First-principles data

Task: estimate the r2SCAN result for Na3VOS3 [Cmc21].
Answer: single-crystal elastic constant C11 60.5 GPa, single-crystal elastic constant C12 17.7 GPa, single-crystal elastic constant C13 19.0 GPa, single-crystal elastic constant C22 53.2 GPa, single-crystal elastic constant C23 17.0 GPa and single-crystal elastic constant C33 51.3 GPa

Q: What does HSEsol give for Cu4ZnCdSn2S8 [C2] (+2% biaxial strain in the (001) plane, other dimensions held)?
A: The calculated energy gap is 1.19 eV.

Q: What does r2SCAN give for ordered Mg0.5Zn0.5S [Cm] (600 K)?
A: The lattice thermal conductivity along the a axis within a single 100 nm grain is 3.5 W/m·K, the intragrain lattice thermal conductivity along b for a grain size of 100 nm is 4.7 W/m·K and the c-axis κ_ph within one 100 nm crystallite is 3.2 W/m·K.

Task: estimate the r2SCAN result for La2ZnO4 [Cmce].
Answer: G-modulus 63 GPa and elastic modulus (E) 163 GPa

Task: estimate the r²SCAN+rVV10 result for a MoO3/BiOBr heterobilayer.
Answer: interface binding energy 7.98 meV Å⁻², interlayer distance d 3.02 Å and interfacial dipole -0.0662 eV

Q: What does PBEsol give for BeHg4S4Te [R3m]?
A: The formation energy per atom is -0.23 eV/atom.

Q: What does r2SCAN give for Hf6MoFe5 [Cmmm]?
A: The T_ord (mean field) is 697 K and the Weiss temperature is 613 K.

Q: What does r²SCAN+U give for PbCdNiO4 [Imma]?
A: The density of states effective mass for electrons is 0.24 m_e, the conduction band effective density of states N_c at 300 K is 3e+18 per cm³, the spacing of the two lowest conduction bands in the spin channel of the CBM is 2.17 eV, the hole effective mass m_p* is 2.2 m_e, the effective hole mass for density of states calculations is 5.5 m_e and the effective density of states at the valence band edge at 300 K is 3.2e+20 per cm³.

Task: estimate the r2SCAN result for ScGa(BO3)2 [R-3] (remark: without LO-TO splitting).
Answer: maximum zone-center phonon frequency (no LO-TO splitting) 1240 cm⁻¹

Task: estimate the r2SCAN result for CaAu2Ge2 [I4/mmm] (on the lattice of CaPd2Ge2).
Answer: D(E) averaged from about 0.2 eV below to about 0.2 eV above E_F 0.256 states/eV per atom, Drude ħω_p (rms average over x, y and z) 5.864 eV, in-plane Drude plasma frequency 5.456 eV, intraband plasma frequency ω_p (E ∥ c) 6.603 eV, direction-averaged ρλ 14.53 10⁻¹⁶ Ω m² and ab-plane ρ × λ 16.74 10⁻¹⁶ Ω m²

Task: estimate the HSE06 + SOC result for Hg0.625Cd0.375Se/Hg0.6875Mg0.3125Se on GaSb(001).
Answer: conduction band offset (Hg0.6875Mg0.3125Se relative to Hg0.625Cd0.375Se) 0.270 eV, valence band offset (Hg0.625Cd0.375Se relative to Hg0.6875Mg0.3125Se) 0.144 eV, calculated E_g(Hg0.625Cd0.375Se) 0.292 eV and calculated E_g(Hg0.6875Mg0.3125Se) 0.707 eV

Task: estimate the r2SCAN result for K2MgCr2O8·2H2O [P-1].
Answer: E_above_hull 0.0 meV per atom, atomization energy per atom 4.40 eV/atom and calculated density 2.65 g cm⁻³
In experiments on it, the density is 2.59 g/cm³ (triclinic).

Task: estimate the r²SCAN+rVV10 result for Ba3Al2As4 [Pnma] (at 300 K).
Answer: median MFP of heat-carrying phonons 38 nm, median heat-carrier speed 2.1 km s⁻¹ and κ-weighted median phonon relaxation time 15 ps

Task: estimate the r²SCAN+U result for Ba3CrHf2O9 [C2/m].
Answer: effective electron mass in the b direction 0.74 m_e and electron mass 20° off the [101] direction 1.1 m_e

Task: estimate the DD-RSH-CAM result for the H interstitial (H_i) in β-MgMoO4 [C2/m].
Answer: (+/0) charge transition level above the VBM 4.41 eV, (+/0) charge transition level below the CBM 2.78 eV, (0/-) charge transition level above the VBM 7.01 eV and (0/-) charge transition level below the CBM 0.18 eV

Q: What does r2SCAN give for La2Cu2O2TeSe [P4mm]?
A: The frequency of the most intense Raman mode is 101 cm⁻¹, the % of total integrated Raman intensity in the dominant peak is 31, the absolute Raman scattering efficiency of the strongest line is 630 ×10⁻⁹ per cm per sr, the sum of the scattering efficiencies of all Raman lines is 2000 ×10⁻⁹ per cm per sr and the average high-frequency dielectric constant ε_∞ is 7.58.

Task: estimate the r²SCAN+rVV10 with HSE06 band edges result for a vacancy on the Rb sublattice (VRb) in Rb2GeS3 [C2/m] (4i site at (0.08, 0, 0.36), under the growth conditions most favorable for the defect) (remark: further charges may be stable).
Answer: defect formation energy E^f for a mid-gap Fermi level 0.71 eV

Task: estimate the r2SCAN result for MoMnGaC [P-6m2].
Answer: magnitude of the Mn quadrupole coupling constant 12.2 MHz, position of the highest-frequency peak in the manganese NQR spectrum 3.65 MHz, electric field gradient V_zz at C 0.42 ×10²¹ V/m² and η of the EFG at C 0.00

Q: What does PBEsol+DMFT give for ZrCo2Al [Pm-3m]?
A: The largest persistent d-electron local moment in the paramagnet is 0.322 μB, the maximum instantaneous local moment of a d shell is 1.421 μB and the quasiparticle mass enhancement 1/Z is 1.517.

Q: What does r²SCAN+SOC give for CaAg2Sn [P4/mmm]?
A: The formation energy per atom is -0.23 eV/atom.

Task: estimate the r2SCAN result for the (100) surface of MgCr2Se4 [Fd-3m] (terminated by a half layer of Mg, with 2 Se beneath, from the bulk band edges).
Answer: surface ionisation energy 5.81 eV

Task: estimate the r2SCAN result for BaPdIn3 [Cmcm].
Answer: DOS(E_F) 0.36 per eV per atom

Q: What does r2SCAN give for the F interstitial neighboring C-site Cl (F_i–Cl_C) in 4H-SiC?
A: The (2+/+) charge transition level above the VBM is 1.75 eV, the (+/0) charge transition level above the VBM is 2.08 eV and the (0/-) charge transition level above the VBM is 2.48 eV.

Q: What does LDA give for Ba2TiNbO6 [P4/mmm]?
A: The formation energy per atom is -3.41 eV/atom.

Task: estimate the vdW-DF2 result for the (010) surface of Y6ZnSe5 [C2/m] (18.2 Å film).
Answer: work function φ 3.30 eV

Q: What does r2SCAN give for the (211) surface of NdOs4P12 skutterudite (P-terminated, with NdOs2 beneath)?
A: The work function φ is 4.14 eV.

Task: estimate the HSE06 result for CdPbGeO4 [Pmc21] (remark: doubtful).
Answer: calculated energy gap 0.33 eV

Q: What does r2SCAN give for LaNiRhSbAs [P4/nmm]?
A: The G-modulus is 51.5 GPa, the elastic modulus (E) is 135 GPa, the Poisson's ratio ν is 0.31, the calculated density is 8.54 g cm⁻³, the inverse volume compressibility is 118 GPa and the universal anisotropy index (5G_V/G_R + K_V/K_R − 6) is 0.22.

Task: estimate the PBE0 result for thenardite-type Ag2SO4.
Answer: atomic volume 14.1 Å3/atom
As measured, it has a volume of 13.40 Å³/atom (diffraction).

Q: What does HSE06 + SOC give for free holes in Rb4OBr2 [I4/mmm]?
A: The peak relaxation-time-normalized power factor at 300 K is 28 ×10¹⁰ W/(m K² s), the peak relaxation-time-normalized power factor at 600 K is 52 ×10¹⁰ W/(m K² s) and the peak relaxation-time-normalized power factor at 900 K is 66 ×10¹⁰ W/(m K² s).

Q: What does r²SCAN+U give for V5O6(BO3) [Cmc21]?
A: The atomic volume is 13.0 Å3/atom.

Task: estimate the r²SCAN+D3(BJ) result for the (100) surface of Cs2MoOF5 [I4mm] (6.4 Å slab).
Answer: magnetization M 0.11 μB/atom